We ran DFT (r2SCAN) on Sc3Zn4Sn2 in C2/m and found that its ρλ along the worst axis is 22.8 ×10⁻¹⁶ Ω m².

We ran hybrid DFT (HSE06) on hexagonal Mo$_{2}$P$_{3}$ in P-6m2 (+0.75% biaxial strain in the (0001) plane) and found that its lowest ω$_{opt}$(Γ) (< 0 if imaginary) is 150.1 cm⁻¹.

We ran r2SCAN+D3(BJ) on monoclinic FScSe in C2/m (+2.25% biaxial strain in the (001) plane, other dimensions held) (remark: without LO-TO splitting) and found that its maximum zone-center phonon frequency (no LO-TO splitting) is 365 cm⁻¹.

We ran DFT (r2SCAN) on trigonal Ag$_{2}$As$_{2}$LaSr in P-3m1 and found that its density of electronic states g(E) within roughly 0.2 eV on either side of the Fermi level is 0.355 states/eV per atom.

We ran DFT (r2SCAN) on orthorhombic Ga$_{3}$Y$_{4}$Zn in Imm2 and found that its largest atom-resolved magnetic moment is 0.11 μB, its magnetisation μ$_{0M}$ is 0.05 T, its Fermi-level spin polarization magnitude is 34 % and its FM stabilisation energy against the most favourable competing order is 13 meV per magnetic atom.

When Pd5Sn in Cmmm is calculated with DFT (PBEsol) (remark: doubtful: two programs disagree under PBEsol), the refractive index at 193 nm is 1.333.

When trigonal Bi$_{6}$GeTi$_{10}$ in P-31m is calculated with DFT (r2SCAN), the average Bader charge of Ti is 1.03 e, the average Bader charge of Ge is -1.57 e and the average Bader charge of Bi is -1.45 e.

When orthorhombic PdPtTa$_{2}$ in Cmmm is calculated with hybrid DFT (HSE06), the transverse elastic wave velocity in the polycrystal is 2.502 km s⁻¹ and the Debye temperature derived from elastic moduli is 330.5 K.

We ran r2SCAN+rVV10 on rhombohedral BeTe$_{2}$Zn in R3m and found that its average Bader charge of Zn is 0.57 e, its average Bader charge of Be is 1.55 e and its average Bader charge of Te is -1.06 e.

When rhombohedral H$_{2}$HfSe in R3m (-2.25% biaxial strain in the (0001) plane) is calculated with MACE-MPA-0 (machine-learned potential), the lowest ω$_{opt}$(Γ) (< 0 if imaginary) is 155.2 cm⁻¹.

When orthorhombic Bi$_{2}$NiO$_{6}$ in Pnnm is calculated with r2SCAN+U, the electron occupation of the 6s subshell per bismuth atom is 1.1, the barycentre of the filled part of the Bi 6s band referenced to the valence band edge E$_{v}$ is -9.44 eV, the electron occupation of the 6p subshell per bismuth atom is 1.1, the barycentre of the filled part of the Bi 6p band referenced to the valence band edge E$_{v}$ is -4.60 eV, the electron occupation of the 3d subshell per nickel atom is 8.1 and the barycentre of the filled part of the Ni 3d band referenced to the valence band edge E$_{v}$ is -2.64 eV.

When trigonal Ge$_{2}$Hf$_{3}$NZr$_{3}$ in P-31m (2 + 2 superlattice) is calculated with DFT (r2SCAN), the mass per unit volume is 8.908 g/cm^3, the average distance from each atom to its closest neighbor is 2.399 Å, the cell parameter a is 6.204 Å, the unit-cell parameter c is 10.83 Å, the mean Zr–neighbor distance (3 nearest neighbors) is 2.555 Å and the mean Hf–neighbor distance (3 nearest neighbors) is 2.506 Å.

We ran DFT (r2SCAN) on orthorhombic Ag$_{2}$Sr$_{3}$Zn$_{9}$ in Immm and found that its ε$_{1}$ at 633 nm is -14 and its imaginary part of the dielectric function at 633 nm is 14.

When monoclinic KS$_{3}$TlZr in P2$_{1}$/m is calculated with r2SCAN+rVV10, the principal component of the electric field gradient at the potassium site is 1.51 ×10²¹ V/m², the (V$_{xx}$ − V$_{yy}$)/V$_{zz}$ at the K site is 0.87, the magnitude of e²qQ/h at the K site is 2.20 MHz, the highest K NQR frequency is 1.23 MHz, the principal component of the electric field gradient at the thallium site is -11.1 ×10²¹ V/m² and the (V$_{xx}$ − V$_{yy}$)/V$_{zz}$ at the Tl site is 0.34.

When triclinic C$_{3}$H$_{4}$BN$_{2}$Cl$_{3}$ in P-1 is calculated with r2SCAN+rVV10, the E$_{hull}$ is 143 meV/atom, the atomization energy per atom is 4.53 eV/atom and the mass per unit volume is 1.81 g/cm^3.

We ran r2SCAN+rVV10 on Ba3MgNb2O9 in P-3m1 and found that its shear modulus G is 91 GPa and its Young's modulus of elasticity is 227 GPa.

We ran r2SCAN with HSE06 band edges on the point defect $\mathrm{F_{S}}$ in tetragonal Ag$_{2}$HgS$_{4}$Si in I-42m and found that its (1-/1+) defect level above the top of the valence band is 1.12 eV and its (1-/1+) defect level below the bottom of the conduction band is 0.41 eV.

We ran DFT (r2SCAN) on rhombohedral H$_{6}$MnPa in R-3m and found that its n-type DOS effective mass is 6.5 m0, its 300 K effective density of conduction-band states N$_{C}$ is 4.1e+20 cm⁻³, its energy separation to the next conduction band is 0.69 eV, its hole effective mass m$_{h}$* is 2.4 m0, its m$_{dh}$* is 7.9 m0 and its effective density of states at the valence band edge at 300 K is 5.6e+20 cm⁻³.

When the point defect $\mathrm{Li_{Sr}}$ in monoclinic Cu$_{2}$O$_{14}$Sr$_{9}$Zn$_{4}$ in C2/m (site 4i at 0.19 0 0.07, in the growth that favours it most) is calculated with r2SCAN with HSE06 band edges (remark: further charges may be stable), the E$_{form}$ at the VBM (q = +1) is 2.32 eV, the E$_{form}$ at the VBM (q = 0) is 1.47 eV and the E$_{form}$ at the VBM (q = -1) is 2.60 eV.

When Cu3Si4O10(OH)2 in P-1 is calculated with r2SCAN+U+rVV10, the energy per unit area required to peel a layer from the bulk is 15.9 meV/Å^2 and the non-dispersion part of the exfoliation energy is 2.6 meV/Å^2.

When triclinic GeLa$_{4}$P$_{2}$Se in P-1 is calculated with DFT (r2SCAN), the mass per unit volume is 5.537 g/cm^3, the average distance from each atom to its closest neighbor is 3.039 Å, the cell parameter a is 8.656 Å, the b lattice parameter is 8.670 Å and the unit-cell parameter c is 8.672 Å.

We ran DFT (PBEsol) on trigonal Na$_{2}$Nb$_{2}$OSe$_{3}$ in P3m1 and found that its E$_{form}$ is -1.22 eV/atom.

When Ti2Ta2Ir in I4/mmm is calculated with DFT (r2SCAN), the reflectance dip wavelength is 440 nm and the R$_{min}$ at the reflectivity dip is 49 %.

When tetragonal Al$_{2}$CO in P-4m2 (+1% biaxial strain in the (001) plane) is calculated with TM, the volume per atom is 11.1 A^3/atom.

When triclinic F$_{8}$Na$_{2}$PdSn in P-1 is calculated with DFT (r2SCAN), the energy separation ΔE to the next valence band is 0.01 eV.

When Ca7ZrIrZn in Cmcm (pH: 7) is calculated with a Pourbaix diagram (r2SCAN, with tabulated energies of ions and oxides), the Pourbaix decomposition energy at pH 7 and 0 V is 4.14 eV/atom, the fraction of non-O, non-H atoms dissolved or released as gas at pH 7 and 0 V is 80 % and the volume of oxygen-bearing solid decomposition products relative to the original volume at 0 V and pH 7 is 0.1.

When orthorhombic LiMgN in Pnma is calculated with DFT (r2SCAN), the stiffness coefficient c$_{11}$ is 207 GPa, the stiffness coefficient c$_{12}$ is 87.5 GPa, the stiffness coefficient c$_{13}$ is 18.3 GPa, the stiffness coefficient c$_{22}$ is 209 GPa, the stiffness coefficient c$_{23}$ is 27.1 GPa and the stiffness coefficient c$_{33}$ is 254 GPa.

We ran DFT (r2SCAN) on monoclinic Hf$_{3}$N$_{6}$ScY$_{2}$ in C2/m (remark: metallic, and in good metals electrons carry most of the heat) and found that its B/G ratio is 1.35, its longitudinal speed of sound is 6.95 km s⁻¹, its speed of sound (transverse waves) is 4.24 km s⁻¹, its average sound speed v$_{avg}$ is 4.69 km s⁻¹, its θ$_{Debye}$ is 602 K and its minimal lattice thermal conductivity (k$_{min}$) is 1.6 W/(m K).

We ran r2SCAN with HSE06 band edges on the point defect $\mathrm{Cl_{O}}$ in orthorhombic Al$_{4}$O$_{7}$Sn in Pmn2$_{1}$ (site 4b at 0.15 0.2 0.66) (remark: further charges may be stable) and found that its full width at half maximum of the emission band at 300 K for hole capture at charge 0 is 0.74 eV.

We ran DFT (r2SCAN) on tetragonal Ag$_{6}$AuPt in P4/mmm and found that its color coordinate L* is 86, its a* value is 2, its yellowness (b*) is 11 and its chroma C* is 11.

We ran r2SCAN+U on orthorhombic Cu$_{3}$GaO$_{3}$ in Amm2 (no spin) and found that its E$_{form}$ is -0.96 eV/atom.

We ran r2SCAN+rVV10 on orthorhombic Fr$_{2}$HfLi$_{2}$Te$_{4}$ in C222 and found that its shortest Hf–Te distance is 2.72 Å, its shortest Li–Te distance is 2.81 Å and its shortest Fr–Te distance is 4.00 Å.